First-principles data

Formula	Space group	Case	Theory	Remark	Result	experiment
Ba3Bi2PuO9	P-3m1	-	r2SCAN shifted to the HSE06 gap	-	refractive index for 589 nm light polarised normal to the c axis 2.65; refractive index n_c at 589 nm 2.73	-
AlGaB₃N₅	R3m, no. 160	under biaxial strain of +1.5% in the (0001) plane, other dimensions fixed	HSE06	-	calculated electronic band gap 3.9 eV	-
Co₁₀GeB₃	Fm3̄m, no. 225	-	r²SCAN	-	principal EFG component V_zz at the Ge site 0.00 ×10²¹ V/m²; principal EFG component V_zz at the B site 0.21 ×10²¹ V/m²; asymmetry parameter of the electric field gradient at B 0.00; magnitude of the B quadrupole coupling constant 0.210 MHz; highest pure quadrupole resonance frequency of boron 0.105 MHz	-
RhNb₄C₂	Cmcm, no. 63	-	r²SCAN	-	unscreened intraband plasma energy 3.20 eV; unscreened plasma energy (minimum over polarisation directions) 2.38 eV; first (lowest) plasmon energy 21.57 eV; plasmonic quality factor −ε_1/ε_2 at 633 nm 0.08; solar-weighted absorptance of an optically thick sample 40 %; light transmittance τ_v of a 10 nm layer 22 %	-
Na₃POSe₃	Cmc2₁, no. 36	-	r²SCAN	-	valence-band separation E_v1 − E_v2 0.00 eV	-
Rh₃LuB	Pm3̄m, no. 221	-	r²SCAN	-	DOS at E_F 0.62 per eV per atom	-
AlVO3	R-3	-	r²SCAN	-	formation energy from the elements -2.9 eV/atom	-
AlMg₈	I4/mmm, no. 139	-	r²SCAN	-	worst-axis ρ_0λ 11.9 ×10⁻¹⁶ Ω m²	-
Rh₃Nb₂V	P4/mmm, no. 123	-	r2SCAN+rVV10	-	atomic volume 15 Å3/atom	-
RuLaSi	P4/nmm, no. 129	neutral point defect V_{Ru}, ruthenium chemical potential at its upper limit	r²SCAN	-	E_form 2.3 eV	-
Cu2InGaTe4	I-42m	+1% biaxial strain in the (001) plane	PET-MAD-S 1.6 (machine-learned potential)	without LO-TO splitting	highest phonon wavenumber at q = 0 (without LO–TO splitting) 208 1/cm	-
NiMgF₅	P2₁/c, no. 14	-	r2SCAN+U shifted to the HSE06 gap	-	refractive index extrapolated to infinite wavelength 1.59; high-frequency dielectric constant ε_∞ 2.52; refractive index at 589 nm 1.62; Δn (long-wavelength limit) 0.140; Δn(589 nm) 0.161; reciprocal dispersive power 24	-
AlNb₂ZrC₂	P6₃/mmc, no. 194	-	r²SCAN	-	density ρ 6.44 g/cm3; energy relative to the most stable decomposition products 3 meV per atom; energy of cohesion 6.96 eV/atom; density of states at the Fermi level 0.25 per eV per atom	-
NpEuO₃	Pnma, no. 62	-	r²SCAN	One compound that might be among its lowest competing phases, Eu5Np3O12 (structure by analogy, space group P-62m, with 20 atoms in its primitive cell), went uncalculated, so the energy above the hull may be too low	hull distance 11 meV per atom	-
PtHfSi	F4̄3m, no. 216	-	MACE-MPA-0 (machine-learned potential)	-	lowest q = 0 optical phonon frequency ν_opt (minus sign if imaginary) 174.1 1/cm	-
K2LiSb	R3m	-	PET-MAD-S 1.6 (machine-learned potential)	-	formation energy from the elements -0.6 eV/atom	-
Ag2Hg2PdF18	P-3	-	r²SCAN	-	shear modulus G 5 GPa; elastic modulus (E) 13 GPa	-
LiPtTi₄	P4/mmm, no. 123	biaxial ε_∥ = -1.6%, (110) plane	r²SCAN	-	density of electronic states g(E) within roughly 0.2 eV on either side of the Fermi level 0.530 states/eV per atom; ΔE vs. the undeformed cell 3.740 meV per atom; average in-plane normal stress (+ tensile, − compressive) -2.340 GPa	-
Fe3CoPt4	P4/mmm	(110) surface, 9.5 Å film	HISS	doubtful: it includes the strain energy of another functional's geometry	γ_surf 1.8 J/m2	-
CrB	-	thin film exposing the (100) face, thickness ≈ 9 Å	OFR2	-	density of electronic states g(E) within roughly 0.2 eV on either side of the Fermi level 0.780 states/eV per atom	-
CrMgSi₂O₆	C2/c, no. 15	-	r2SCAN+U	-	average Bader volume per Mg atom 4.6 Å3; average Bader volume per Cr atom 11.4 Å3; average Bader volume per Si atom 2.8 Å3; average Bader volume per O atom 14.6 Å3	-
SnCaO₃	R3̄, no. 148	point defect La_{Ca}, Δμ at the growth limit of lowest defect ΔH_f	r2SCAN with HSE06 band edges	-	formation energy at the VBM for charge state +1 -2.59 eV; formation energy at the VBM for charge state 0 2.16 eV	-
FeLuBC	Pmc2₁, no. 26	double counting: fixed, bands: r2scan, kelvin: 600	r2SCAN+DMFT at 600 K with a fixed double counting, paramagnetic	-	E_g (DMFT, paramagnetic) 0.0 eV; largest dynamically screened local magnetic moment along a single axis in the paramagnetic phase (DMFT) 0.80 Bohr magnetons; largest equal-time local moment ⟨m_z²⟩^(1/2) from dynamical mean-field theory (DMFT) 1.91 Bohr magnetons	-
MgSe	I41md	-	r2SCAN+rVV10	-	atomic volume 34 Å3/atom	-
Sc2S3-type Yb₂Se₃	-	-	r2SCAN+rVV10	-	bare plasma frequency ω_pl 0.99 eV; root mean square (RMS) electron velocity on the Fermi surface 1.15 ×10⁵ m/s; resistivity–mean free path product (ρλ) 94.2 ×10⁻¹⁶ Ω m²; minimum plasma frequency 0.76 eV; ω_p,max 1.32 eV; ρλ product along the best axis 76.1 ×10⁻¹⁶ Ω m²	-
ZnGaInO₄	P2/m, no. 10	Sn_{Ga}-Zn_{Ga} associate, compositionally ordered alloy	HSE06	-	magnetic moment (q = +1) 1 Bohr magnetons; magnetic moment (q = 0) 0 Bohr magnetons	-
Li₉NO₃	Pm3̄m, no. 221	-	r²SCAN	-	optical absorption threshold at 10 per micron 4.568 eV; reflectivity R(λ = 589 nm) 8.488 %; refractive index at 589 nm 1.822; k (589 nm) 0.000; refractive index at 193 nm 2.009; k (193 nm) 0.391	-
BaYF5	P4/mmm	neutral Y vacancy, 28-atom cell	r²SCAN	-	net spin magnetic moment per cell 3.001 Bohr magnetons; largest single-site spin moment (m_max) 0.332 Bohr magnetons	-
Fe₂Si	Pnma, no. 62	-	r²SCAN	-	bare plasma frequency ω_pl 4.63 eV; root mean square (RMS) electron velocity on the Fermi surface 4.35 ×10⁵ m/s; resistivity–mean free path product (ρλ) 11.9 ×10⁻¹⁶ Ω m²; minimum plasma frequency 4.01 eV; ω_p,max 5.43 eV; ρλ product along the best axis 9.12 ×10⁻¹⁶ Ω m²	-
Al₂RhLi	Fm3̄m, no. 225	-	HISS	-	atomic volume 13 Å3/atom	volume 13.35 Å³/atom (diffraction)
HgMg₂Te₃	Cc, no. 9	-	r2SCAN+rVV10	-	electron density-of-states effective mass 0.17 m₀; CB effective density of states at room temperature 1.8e+18 cm⁻³; energy separation between the two lowest conduction bands 0.52 eV; effective mass (holes) 0.80 m₀; hole density-of-states effective mass 2.0 m₀; valence-band effective DOS at room temperature 7.2e+19 cm⁻³	-
Al₃Ga₃N₅As	P3m1, no. 156	-	PBEsol	-	atomic volume 12 Å3/atom	-